First-principles data

Q: What does r2SCAN+rVV10 give for C6H10CuN8O6 (space group P-1)?
A: The calculated energy band gap is 1.82 eV.

Q: What does r2SCAN+rVV10 give for Cs2YbBr2F2 (space group I4/mmm)?
A: The E_form is -2.81 eV atom⁻¹.

Q: What does r2SCAN+U give for La4FeGa3O12 (space group P-1)?
A: The ΔE_hull is 6 meV per atom and the mass per unit volume is 7.04 g/cm^3.

Task: estimate the r2SCAN meta-GGA result for Rh3Cu (space group C2/m).
Answer: Rh 4d orbital occupancy per atom 8.2, mean energy of the filled rhodium 4d states measured from the Fermi level -2.94 eV, Cu 3d orbital occupancy per atom 9.7 and mean energy of the filled copper 3d states measured from the Fermi level -2.65 eV

Task: estimate the r2SCAN+rVV10 result for Ta3W4GeSi13 (space group C2).
Answer: shear elastic modulus 178 GPa and elastic modulus 420 GPa

Task: estimate the HSE06 hybrid DFT result for Sr4N2Se (space group Cmcm).
Answer: calculated energy band gap 1.19 eV

Q: What does r2SCAN+rVV10 give for the P4_2/mnm CoGa3(001)/Fm-3m SrS(100) interface (remark: this method failed a lab check: work of separation)?
A: The work of separation (WoS) is 0.992 J m⁻².

Q: What does PET-OMat-S (machine-learned potential) give for ZrAuAg2 (space group I4/mmm)?
A: The lowest zone-centre optic mode frequency (negative when imaginary) is 92.60 cm^-1.

Q: What does r2SCAN meta-GGA give for LaTeBr (space group P4/nmm)?
A: The mass per unit volume is 6.187 g/cm^3, the average nearest-neighbor distance is 3.204 Å, the lattice parameter a is 4.688 Å, the cell parameter along the c axis is 8.462 Å and the average Br-site bond length (8 nearest neighbors) is 3.245 Å.

Q: What does r2SCAN meta-GGA give for Li2AuSn (space group F-43m)?
A: The N(EF) with SOC is 0.25 per eV per atom.

Task: estimate the r2SCAN meta-GGA result for Ru3Pt2Ag (space group Cm) (+0.5% biaxial strain in the (001) plane).
Answer: lattice parameter a 14.43 Å, lattice parameter b 2.738 Å, cell parameter along the c axis 4.777 Å, mass per unit volume 14.96 g/cm^3, average nearest-neighbor distance 2.645 Å and shortest center-to-vertex distance in the Pt coordination polyhedron 2.617 Å

Q: What does r2SCAN meta-GGA give for a neutral Pb vacancy (site 2 of 4) in Pb8SSe7 (space group Pmmm) (32-atom cell)?
A: The mean outward displacement of first-shell atoms from the defect site is 0.031 Å and the greatest distance moved by any host atom is 0.145 Å.

Task: estimate the r2SCAN meta-GGA result for monoclinic perovskite BiMnO3 (space group C2/c).
Answer: E_form -1.68 eV atom⁻¹

Q: What does r2SCAN meta-GGA give for CaTa2N4 (space group Cmcm)?
A: The mass per unit volume is 9.14 g/cm^3, the energy above the convex hull of competing phases is -32 meV per atom and the crystal binding energy relative to isolated atoms is 6.70 eV atom⁻¹.

Task: estimate the rVV10 result for a freestanding sheet of CoSeBr (space group C2/m) (3 layers).
Answer: energy of cleavage 0.40 J m⁻²

Task: estimate the r2SCAN meta-GGA result for Hf3Fe2Ga6 (space group Pmmn).
Answer: Ga 4p orbital occupancy per atom 2.3 and mean energy of the filled gallium 4p states measured from the Fermi level -3.70 eV

Task: estimate the r2SCAN meta-GGA result for Sc3GeC (space group Pm-3m).
Answer: unscreened free-carrier plasma energy ħω_p 3.11 eV, lowest plasmon energy 0.64 eV, onset of interband transitions 0.79 eV, spectral width of the transmission window above the plasmon 0.14 eV, αs (opaque sample) 55 % and VLT (10 nm film) 29 %

Q: What does DFT (PBEsol) give for Hf5Mo4Fe (space group P4/mmm)?
A: The mass per unit volume is 12.86 g/cm^3, the average nearest-neighbor distance is 2.805 Å, the lattice parameter a is 3.236 Å, the cell parameter along the c axis is 16.43 Å and the average distance from the Hf site to the atoms in its nearest-neighbour shell is 2.911 Å.

Q: What does r2SCAN meta-GGA give for Cm3SiS6Cl (space group P21)?
A: The occupation number n_6d per Cm atom is 1.8, the occupation number n_5f per Cm atom is 7.1, the center of gravity of occupied Cm 5f states relative to the valence band edge Ev is -2.57 eV, the Si 3p orbital occupancy per atom is 2.1, the S 3p orbital occupancy per atom is 4.6 and the VBM-referenced center of mass of the occupied S 3p partial DOS is -2.25 eV.

Q: What does PBEsol+D3(BJ) give for CsRbTeF6 (space group P3) (-1% biaxial strain in the (0001) plane)?
A: The calculated lowest direct bandgap is 4.654 eV.

Task: estimate the r2SCAN meta-GGA result for ZrPo (space group P63/mmc).
Answer: cell volume per atom 26.5 Å^3/atom
In the lab, it shows a volume of 24.30 Å³/atom (diffraction).

Q: What does r2SCAN meta-GGA give for BaZrO3 (space group I4/mcm) (remark: doubtful)?
A: The ε(0) is 54.0.
When BaZrO3 (perovskite, Pm-3m) is measured, the static permittivity is 43 (298 K).

Task: estimate the r2SCAN+rVV10 with HSE06 band edges result for P2_1/c Ba3As14(001) on I-42m Zr3GeO8(001).
Answer: valence band offset ΔEv (positive if lower in the substrate) 3.25 eV and conduction band offset ΔEc (positive if lower in the substrate) -0.70 eV

Q: What does r2SCAN meta-GGA give for CaYCu (space group I4mm)?
A: The main component Vzz of the EFG tensor at Ca is -1.53 ×10²¹ V/m², the EFG asymmetry parameter η at the Ca site is 0.00, the size of the Ca NMR quadrupolar coupling CQ is 1.51 MHz, the highest ν_NQR(Ca) is 0.324 MHz, the main component Vzz of the EFG tensor at Y is 1.58 ×10²¹ V/m² and the EFG asymmetry parameter η at the Y site is 0.00.